DFT results

With r2SCAN, we obtain for Co2NiCu2 [C2/m] (ε_[010] = +1%, uniaxial) a calculated band-gap energy of 0.00 eV. With r2SCAN, we obtain for InGaAsSb [P21/m] (on the lattice of InGaPSb) a calculated band-gap energy of 0.00 eV. With r2SCAN, we obtain for BaBiMgF7 [P21/c] an average Bader charge of Ba of 1.76 e, an average Bader charge of Bi of 2.26 e, an average Bader charge of Mg of 1.79 e and an average Bader charge of F of -0.83 e. Calculations on Zn on Mg's site in antifluorite Mg2Ge [Fm-3m] (in the growth that favours it most) with r²SCAN with HSE06 band edges yield a ΔH_f (E_F = E_VBM + E_g/2) of 0.21 eV. With r2SCAN, we obtain for IrW on amorphous Al2O3 (remark: a learned potential made the glass; this method failed a lab check: effective work function on HfO₂) an EWF of 4.586 eV. With r²SCAN + spin-orbit coupling, we obtain for Y4C7 [P21/c] (remark: The undoped crystal's own electrons and holes change the coefficient by 10 μV/K or more up to 10¹⁹ per cm³ at 900 K, and the second set's often at heavier doping and lower temperature too. Those values hang on the gap, and on giving electrons and holes the same relaxation time. r2SCAN usually makes a gap too narrow. HSE06 gives these bands a gap of 1.19 eV) a S_undoped(900 K) of -56 μV/K. With HSE06, we obtain for Ba4Hf3O10 [I4/mmm] a calculated band-gap energy of 5.18 eV. Calculations on CuBC4N4 [P-43m] (-1.2% biaxial strain in the (111) plane) with r2SCAN yield a strain energy of 0.688 meV/atom and an average in-plane stress (σ_xx + σ_yy)/2 (tensile > 0) of -0.564 GPa. Calculations on Hg3AsS4Cl [P63mc] with PBE+D3 yield a volume of 24.1 Å3/atom. Calculations on SrCoIrB2 [I-4m2] with r2SCAN yield a modulus of rigidity (G) of 69.6 GPa, an E-modulus of 172 GPa, a Poisson ratio of 0.23, a theoretical density of 7.94 g cm⁻³, a modulus of hydrostatic compression of 99.4 GPa and a universal anisotropy index A^U of 1.4. Calculations on CdZnSe2 [R3m] with GW (G0W0 from r²SCAN) yield a calculated band-gap energy of 2.00 eV. As measured, CdZnSe2 (alloy, F-43m) has a band gap of 2.1 eV (experimental value quoted from Adachi's 2009 compilation). With SG4, we obtain for the Ga_{Si} defect in CaLa2Si2 [P4/mbm] (site fraction 1/12) a D(E) averaged from about 0.4 eV below to about 0.4 eV above E_F of 0.651 states/eV per atom.